Simulation summary

RbPtO6I (P312), +1.6% biaxial strain in the (11-20) plane, other dimensions held by HSE06 hybrid DFT → computed smallest direct gap 3.715 eV
CdAl₄P₄Te (R3m), lattice fixed to that of CdAl₄P₄Se by r2SCAN+D4 → computed smallest direct gap 1.441 eV
Mg₂HgZn₃S₆ (P3m1) by GW (G0W0 from r2SCAN) → computed smallest direct gap 2.184 eV
MgF₂ (Pbcn) by HSE06 hybrid DFT → computed smallest direct gap 9.707 eV; vs measured: MgF2 (P42/mnm): band gap = 12.4 eV (reflectance)
AgHF₂ (P6₃/mmc) by TASK → computed smallest direct gap 3.604 eV
BaBi₂HfO₆ (R3), +1.5% shear, axes [0001] and [11̄00] by HSE06 hybrid DFT → computed smallest direct gap 4.181 eV, energy relative to the unstrained cell 0.135 meV/atom, shear stress 0.107 GPa
CuScSe₂ (P3m1) by HSE06 hybrid DFT → computed smallest direct gap 2.258 eV, hole mass (harmonic mean over directions) 0.328 m_e
GeSi2C3 (Cm) by HSE06 hybrid DFT → computed smallest direct gap 2.713 eV
C₂₆H₁₀F₄S₄ (P2₁/c), external pressure of 1.5 GPa by DFT-LDA → computed smallest direct gap 2.010 eV
Ag₂AuTlTiS₄ (P4̄2m) by HSE12 → computed smallest direct gap 3.125 eV
InAl3As3Sb (Cm) by HSE06 hybrid DFT → computed smallest direct gap 1.497 eV
BiSbSTe₂ (Cm), +2% uniaxial strain parallel to [010] by HSE06+D3(BJ) → computed smallest direct gap 0.689 eV
ScAl3N4 (R3m), -1.5% biaxial strain in the (11-20) plane by DD-r2SCANH → computed smallest direct gap 5.075 eV
SiGe (P3̄m1), biaxial ε_∥ = -1.5%, (0001) plane by DFT (PBEsol) (remark: doubtful: the gap is so narrow that the bands may be crossed or inverted) → computed smallest direct gap 0.290 eV
Mg₂CdHgSe₄ (P3m1), (112̄0) surface plane, d_slab = 10.7 Å by HSEsol → computed smallest direct gap 2.134 eV
O3-NaScO₂ by DD-RSH-CAM → computed smallest direct gap 8.167 eV, median energy of the optical transitions 12.11 eV
SiS2, sheet, two layers, turned 180°, S over S by HSE12s → computed smallest direct gap 2.894 eV
SrCuSeF (P4/nmm), +1.5% equibiaxial strain in (001), other strain components zero by HSE06 hybrid DFT → computed smallest direct gap 2.363 eV, median energy of the optical transitions 6.936 eV; vs measured: SrCuSeF (P4/nmm): band gap = 2.8 eV (film, UV-vis-NIR optical transmission)
AlB₃N₄ (P4̄3m), +3% [111] uniaxial strain, lateral dimensions fixed by GFN1-xTB (tight binding) → computed smallest direct gap 4.767 eV
Ca₂BeN₂ (I4/mmm), (100) surface plane, d_slab = 7.0 Å by TASK (remark: doubtful: the gap is so narrow that the bands may be crossed or inverted) → computed smallest direct gap 0.142 eV
cinnabar (HgS) (P3₂21), +0.75% uniaxial strain parallel to [0001] by HSE06+D3(BJ) → computed smallest direct gap 2.322 eV; vs measured: unstrained HgS (α (cinnabar, hexagonal), P3121): band gap = 2.0 eV
RbIF2 (P63/mmc), on the lattice of CsIF2 by DFT (PBEsol) → computed smallest direct gap 2.263 eV
In₅AlN₆ (Pm) by HSE06 hybrid DFT → computed smallest direct gap 0.997 eV
SnSiS₂Se₂ (C2) by SCAN+rVV10 → computed smallest direct gap 2.031 eV